At the GGA-PBE level, pyrite-type NiAs<sub>2</sub> shows a theoretical bandgap of 0.0 eV. When NiAs2 (β, rammelsbergite, marcasite type, Pnnm) is measured, the band gap is 0.05 eV (ceramic, thermal gap, approximate, from data at 400-500 K, resistivity vs temperature).
At the DFT-LDA level, RuCoSi (#216) shows a theoretical bandgap of 0.0 eV.
According to GW (G0W0@r2SCAN), K<sub>2</sub>GeO<sub>2</sub>S (#12) has a theoretical bandgap of 5.6 eV.
According to rev-vdW-DF2, PtP2S7 (C2) has a theoretical bandgap of 1.2 eV.
According to HSEsol, Li2BrCl (R-3m) (1 + 1 superlattice) has a theoretical bandgap of 6.1 eV.
At the r2SCAN meta-GGA level, Hf<sub>3</sub>Mo<sub>3</sub>Ge<sub>2</sub>As (#189) shows a theoretical bandgap of 0.0 eV.
According to HSE06 hybrid DFT, NiCN<sub>2</sub> (#194) has a theoretical bandgap of 3.3 eV.
At the PBEsol+D3(BJ) level, GaAlSb<sub>2</sub> (#115) (+2.4% biaxial strain in the (001) plane, other dimensions held) shows a theoretical bandgap of 0.3 eV.
At the r2SCAN+rVV10 level, β-LiGaO<sub>2</sub> shows a theoretical bandgap of 3.9 eV. As measured, it has an optical gap of 5.6 eV (at an unstated temperature, on a sample made by ion exchange).
At the r2SCAN+D4 level, Au<sub>4</sub>TeI<sub>2</sub> (#12) shows a theoretical bandgap of 0.8 eV.
At the HSE06 hybrid DFT level, KNaSO<sub>4</sub> (#164) shows a theoretical bandgap of 7.2 eV.
At the GGA-PBE level, Au2PdPbO4 (I-4m2) shows a theoretical bandgap of 0.0 eV.
According to rev-vdW-DF2, NbOI<sub>2</sub> (#5) has a theoretical bandgap of 0.7 eV. When NbOI2 (C2) is measured, the optical gap is 1.74 eV (nanostructure, 100 nm, optical absorption).
At the HSE06@PBE level, alpha-CaF<sub>2</sub> (+2% biaxial strain in the (111) plane) shows a theoretical bandgap of 9.4 eV. As measured, unstrained CaF2 (Fm-3m) has a band gap of 11.6 eV.
According to HSE06 hybrid DFT, HfS<sub>2</sub> (#166) has a theoretical bandgap of 2.0 eV. As measured, HfS2 (P-3m1) has a band gap of 1.96 eV.
According to HSE06@PBE, a nanosheet of WS<sub>2</sub> has a theoretical bandgap of 2.3 eV.